DFT results

Q: What does DD-PBE0 give for Ag3FrK2Sb2 (R-3m) (on the lattice of FrRb2Ag3Sb2)?
A: The calculated Eg^dir is 1.734 eV.

Task: estimate the r²SCAN result for Co2IrV (P4/mmm).
Answer: ε″ (interband, 3 eV) 27 and ε″ (interband, 5 eV) 7.6

Q: What does MACE-MPA-0 (machine-learned potential) give for NpSn3 (P4/mmm) (+1.5% biaxial strain in the (100) plane)?
A: The V/N is 26 Å3/atom.
In the lab, unstrained NpSn3 (Pm-3m) shows a volume of 24.77 Å³/atom (diffraction).

Q: What does r2SCAN+rVV10 with HSE06 band edges give for fluorine on the oxygen site in tungsten dioxydichloride (Pmc2_1) (site 2a at 0 0.49 0.48) (remark: further charges may be stable; Its formation energy is below zero at every Fermi level, so either the crystal takes up this defect in bulk, or a competing phase that would limit it isn't listed)?
A: The trap level Et − Ev (0/+) is 2.25 eV and the trap depth Ec − Et (0/+) is 0.95 eV.

Task: estimate the r2SCAN+rVV10 result for C6H6CuN2O4 (C2/c).
Answer: stiffness coefficient c11 65.8 GPa, stiffness coefficient c12 38.6 GPa, stiffness coefficient c13 13.4 GPa, stiffness coefficient c22 52.7 GPa, stiffness coefficient c23 24.6 GPa and stiffness coefficient c33 47.6 GPa

Task: estimate the r2SCAN+rVV10 result for 1L phosphorene on an Ag(100) electrode.
Answer: unrelaxed separation energy per unit area 0.945 J m-2, vertical distance between the monolayer and the surface 2.57 Å, WF of the contact 4.30 eV and sheet-induced vacuum level shift 0.186 eV

Q: What does HSE06 give for HfO6Th2 (P-3m1)?
A: The calculated direct band gap is 5.36 eV.

Q: What does HSE06 give for a neutral oxygen vacancy defect (next to 1 Sn) in La6O12Sn (R-3) (38-atom cell, from the pure elements) (remark: doubtful: it includes the strain energy of another functional's geometry)?
A: The defect formation enthalpy ΔHf is -2.2 eV.

Q: What does r²SCAN give for TiV2Ru (F-43m)?
A: The heat of formation is -0.3 eV atom⁻¹.

Q: What does r2SCAN+rVV10 give for Mn6SSe2Te3 (Pm) (remark: not the ground state)?
A: The magnetic moment per atom is 2.5 Bohr magnetons per atom.

Task: estimate the r2SCAN shifted to the HSE06 gap result for AgF6PbTl (P4_2nm).
Answer: direct absorption onset at α = 1 μm⁻¹ 3.49 eV, calculated onset–gap separation (E_onset − E_gap) 0.06 eV, direct absorption onset at α = 10 μm⁻¹ 3.49 eV, α at 589 nm (direct transitions only) 0.00 per μm and ideal PCE at 0.5 μm absorber thickness (direct transitions only) 1.3 %

Task: estimate the r²SCAN result for the (0001) Cr2O8PbRb2 surface (R-3m) (top layer Rb, then 3 O, from the bulk band edges).
Answer: conduction band minimum below the vacuum level 1.9 eV

Task: estimate the r²SCAN result for CaFe2O4-type strontium scandate (at 300 K).
Answer: median group velocity vg of the heat carriers in the most thermally resistive direction 3.3 km s⁻¹ and median lifetime of heat-carrying phonons along the direction of lowest thermal conductivity 15 ps

Task: estimate the PBEsol result for the (11-20) Mn2O6Pb surface (P-31m) (4.9 Å film) (remark: not the ground state).
Answer: mean NN distance 1.776 Å, extent of the slab's atomic coordinates along the surface normal 4.534 Å and shortest interatomic distance 1.639 Å

Q: What does r²SCAN give for LuRu2 (P63/mmc)?
A: The ρλ product along the least favorable axis is 14.6 ×10⁻¹⁶ Ω m² and the degree of transport spin polarisation is 0.0 %.

Q: What does r²SCAN give for Zn3SeS2 (Cc)?
A: The bandgap (r2SCAN, SOC not included) is 2.37 eV.

Q: What does r²SCAN give for the (101) dicobalt carbide surface (Pnnm) (top layer Co, then C)?
A: The local magnetic moment of the topmost Co atoms is 1.51 Bohr magnetons.

Q: What does r2SCAN+rVV10 give for Cs3OCl (Pnma)?
A: The square root of the a-axis mean-square displacement of Cl at 298 K is 0.182 Å, the root mean square displacement (RMSD) of Cl along the crystallographic b axis at 298 K is 0.177 Å and the rms displacement of Cl along c at 298 K is 0.171 Å.

Q: What does r²SCAN give for CsInO2 (I-42d)?
A: The effective mass of electrons is 0.37 m_0.

Q: What does r2SCAN+U give for MgNiGa4O8 (R3m)?
A: The heat of formation is -2.2 eV atom⁻¹.

Q: What does r²SCAN give for TiP-type molybdenum monocarbide?
A: The density of states within about 0.4 eV of the Fermi energy is 0.384 states/eV per atom.

Q: What does r²SCAN give for the (10-10) Au2Cd3 surface (P-3m1)?
A: The E_surf is 0.8 J m-2.

Q: What does r2SCAN with HSE06 band edges give for oxygen on the phosphorus site in BeMgP4Sn2 (I-4) (in the growth that favours it most)?
A: The defect formation energy with EF halfway between the VBM and CBM is 2.94 eV.

Q: What does PET-MAD-S 1.6 (machine-learned potential) give for As6MoTaW4 (P3m1)?
A: The heat of formation is 0.4 eV atom⁻¹.